DFT results

Crystal, Space group, Case, Method, Remark, Result, observed
I1 P1 Si1, Pca21, -, r2SCAN+rVV10, -, calculated lowest direct energy gap with spin–orbit effects 2.37 eV, -
O26 Si4 Sr3 Ta6, P-62m, H_i, r2SCAN with HSE06 band edges, -, (+/-) defect level above the top of the valence band 4.31 eV; (+/-) defect level below the bottom of the conduction band 0.40 eV, -
Ag4 Sc1 Y1, Cmmm, -, r2SCAN-L, doubtful: it includes the strain energy of another functional's geometry, formation enthalpy -0.26 eV atom⁻¹, -
Au2 Bi1 Cs4 Sb1, Amm2, -, r2SCAN+rVV10, -, energy above hull (E_hull) 0.0 meV atom⁻¹; crystal binding energy relative to isolated atoms 2.59 eV atom⁻¹; crystal density 6.28 g cm⁻³; formation energy with SOC -0.563 eV atom⁻¹, -
U2PtAl3, P63/mmc, -, r2SCAN, -, net magnetization 0.45 T; spin polarization at the Fermi level 31 %, -
Bi2 Sc1 Ti1 Zr2, I4mm, -, r2SCAN, -, density of states at the Fermi energy including spin-orbit interaction 0.81 per eV per atom, -
ordered Sr0.5Ca0.5CO3, Pmc21, "V_O, 2b (0.5, 0.15, 0.88)", r2SCAN with HSE06 band edges, -, (2+/+) defect level above the top of the valence band 2.08 eV; (2+/+) defect level below the bottom of the conduction band 4.71 eV; (+/0) defect level above the top of the valence band 2.68 eV; (+/0) defect level below the bottom of the conduction band 4.11 eV; (0/-) defect level above the top of the valence band 5.75 eV; (0/-) defect level below the bottom of the conduction band 1.03 eV, -
green phase BaTm2CuO5, -, -, HSE06, -, formation enthalpy -2.88 eV atom⁻¹, -
Mg1 Tc8 Zr3, P3m1, -, r2SCAN, -, G 46 GPa; Young's modulus E 129 GPa, -
K2 O5 V2, C2/m, -, r2SCAN+U, -, effective mass of electrons 3.00 mₑ, -
Na2ZnSiO4, Pc, holes, HSE06+SOC, "The holes are so heavy that they may hop rather than move in bands, which the calculation assumes", max. power factor/τ (T = 300 K) 13 ×10¹⁰ W/(m K² s); max. power factor/τ (T = 600 K) 17 ×10¹⁰ W/(m K² s); max. power factor/τ (T = 900 K) 17 ×10¹⁰ W/(m K² s), -
Au4 Sn4 Sr3, Immm, -, r2SCAN, -, maximum ρλ over the transport axes 57.9 ×10⁻¹⁶ Ω m², -
Fe4 Rh3, I4/mmm, -, r2SCAN, -, bulk modulus K 204 GPa, -
sillenite Bi12GeO20, -, -, rev-vdW-DF2, -, bulk modulus K 59 GPa, "bulk modulus 63 GPa (powder, synchrotron X-ray diffraction under pressure)"
Ba(C2H2O4)(C2O4)·2H2O, C2/c, -, r2SCAN+rVV10, -, pressure derivative of the band gap 37.6 meV/GPa; calculated hydrostatic deformation potential of the gap (dE_g/dlnV) -1.25 eV; bulk modulus −V(∂P/∂V) 33.2 GPa, -
PtNiCu2Al6, P3m1, +0.5% biaxial strain in the (0001) plane, r2SCAN, -, strain along the (0001) plane normal -0.206 %, -
rhombohedral SrCN2 (01-12) on monoclinic ScAl3N4 (010) [wurtzite (11-20)], -, -, r2SCAN+rVV10, -, work of separation (WoS) 0.952 J m-2; d_min (film–substrate) 1.91 Å; interfacial dipole -1.05 eV, -
marcasite-type NiSb2 (110) on hexagonal MoN (10-10), -, -, r2SCAN+rVV10, -, work of separation (WoS) 2.21 J m-2; d_min (film–substrate) 1.94 Å; contact potential difference 0.330 eV, -
Ag2 Hg1 S2 Se2 Sn1, C2, hole transport, r2SCAN+SOC, "The undoped crystal's own electrons and holes change the coefficient by 10 μV/K or more up to 10¹⁸ per cm³ at 300 K, up to 10¹⁹ at 600 K and up to 10²⁰ at 900 K, and the second set's often at heavier doping and lower temperature too. Those values, of which some even have their sign reversed, hang on the gap, and on giving electrons and holes the same relaxation time. r2SCAN usually makes a gap too narrow. HSE06 gives these bands a gap of 0.74 eV", thermopower S with 1e+18 carriers/cm³ at 600 K -104 μV K⁻¹; thermopower S with 1e+19 carriers/cm³ at 600 K 258 μV K⁻¹; thermopower S with 1e+20 carriers/cm³ at 600 K 287 μV K⁻¹; thermopower S with 1e+21 carriers/cm³ at 600 K 131 μV K⁻¹, -
Gd/AlSb (110) metal-semiconductor junction, -, -, r2SCAN, -, interface energy per unit area -1.96 J m-2, -
Ge1 Ru3, Pm-3m, -, PBEsol, -, mean density of states in a window of roughly ±0.2 eV centred on EF 1.741 states/eV per atom; average vF 2.495 10⁵ m/s; spin polarization P close to the Fermi level -4.33 %; GH 21.79 GPa; VRH-averaged elastic modulus E 63.68 GPa; elastic modulus C11 282.5 GPa, -
LiCrS2, P-3m1, -, r2SCAN, -, average partial charge on lithium by Bader partitioning 0.90 e; average partial charge on chromium by Bader partitioning 1.41 e; average partial charge on sulfur by Bader partitioning -1.15 e, -
AgAlS2, Pna21, -, r2SCAN, signs depend on the cell's orientation, ionic contribution to the clamped EO tensor element r33 0.98 pm/V; ionic contribution to the clamped EO tensor element r42 -0.65 pm/V; ionic contribution to the clamped EO tensor element r23 -0.62 pm/V; ionic contribution to the clamped EO tensor element r51 -0.67 pm/V; ionic contribution to the clamped EO tensor element r13 -0.57 pm/V, -
Br4 Ge2 Hg1, Cm, -, r2SCAN+SOC, -, SOC-corrected r2SCAN band gap 1.89 eV, -